Calculated properties

We ran GFN1-xTB (tight binding) on zinc-blende GaAs [F-43m] (-1% equibiaxial strain in (001)) and found that its E(ε) − E(0) is 1.267 meV per atom and its average in-plane stress (σ_xx + σ_yy)/2 (tensile > 0) is -0.865 GPa.
When Ca2LaNbO6 [P21] is calculated with the RPA on formation and cohesion (on PBEsol's orbitals), the formation energy from exact exchange plus RPA correlation (EXX+RPA) is -3.28 eV/atom.
We ran optB86b-vdW on Ta3Ge4Si2 [C2] and found that its near-Fermi-level density of states (DOS, window half-width ≈ 0.2 eV) is 0.391 states/eV per atom.
We ran r²SCAN+rVV10 on MoOF3 [P42/mnm] and found that its cell volume per atom is 12.8 Å³/atom.
We ran rev-vdW-DF2 on GaAlN2 [R3m] (-1.6% equibiaxial strain in (0001)) and found that its orientationally averaged effective hole mass (harmonic average) is 0.508 m0, its E(ε) − E(0) is 8.502 meV per atom and its average in-plane stress (σ_xx + σ_yy)/2 (tensile > 0) is -7.756 GPa.
We ran r2SCAN meta-GGA on the (103) face of Zr2Ni [I4/mmm] (without spin polarization) and found that its electron work function is 3.93 eV.
We ran optB88-vdW on D022-TiGa3 and found that its cell volume per atom is 16.2 Å³/atom. In experiments on it, the volume is 15.75 Å³/atom (diffraction).
We ran mBJ on Ga2AlAs3 [Imm2] and found that its calculated min. direct gap is 1.949 eV.
When PrIrSi3 [I4mm] is calculated with DFT (PBE), the cell volume per atom is 18.1 Å³/atom.
We ran r²SCAN+rVV10 on TlBiKrO2 [Cmcm] and found that its density is 6.53 g/cc and its cohesive energy (E_coh) is 2.97 eV/atom.
We ran r²SCAN+rVV10 on Hg2CdSe2I2 [P-4m2] and found that its m_h* along the heaviest direction is 1.09 m0, its energy separation between the highest and second-highest valence bands at the VBM k-point is 0.00 eV, its minimum CB to CB+1 separation ΔE_min around the CBM is 1.76 eV, its smallest separation ΔE_min to the next band for near-edge hole states is 0.00 eV, its energy separation between the CBM and the opposite-spin conduction band edge is 0.00 eV and its absolute VBM offset between spin channels is 0.00 eV.
When YAu6 [R-3] is calculated with r2SCAN meta-GGA, the hyperbolic bandwidth is 0.00 eV, the C* is 9, the lightness L* is 81, the a* is -3, the colour coordinate b* is 9 and the lowest principal plasma energy is 5.33 eV.
When 3C-GaP is calculated with DFT (PBEsol), the isotropic average of the lattice thermal conductivity tensor at 300 K is 104.9 W m⁻¹ K⁻¹ and the orientation-averaged phonon thermal conductivity at 300 K for isotopically pure material is 117.1 W m⁻¹ K⁻¹. Experiment gives it a thermal conductivity of 110 W/(m K) (298 K, undoped).
When LuYOs6B4 [P6/mmm] is calculated with r2SCAN meta-GGA, the density is 15.17 g/cc, the E_compound − E_competing phases is 86 meV per atom, the cohesive energy (E_coh) is 7.20 eV/atom and the DOS(E_F) is 0.47 per eV per atom.
When Ta2SiTe2 [R3m] is calculated with r²SCAN+rVV10, the calculated bandgap is 0.00 eV.
When CoIr2Al3 [P-3m1] is calculated with DFT (PBEsol), the cell volume per atom is 12.8 Å³/atom.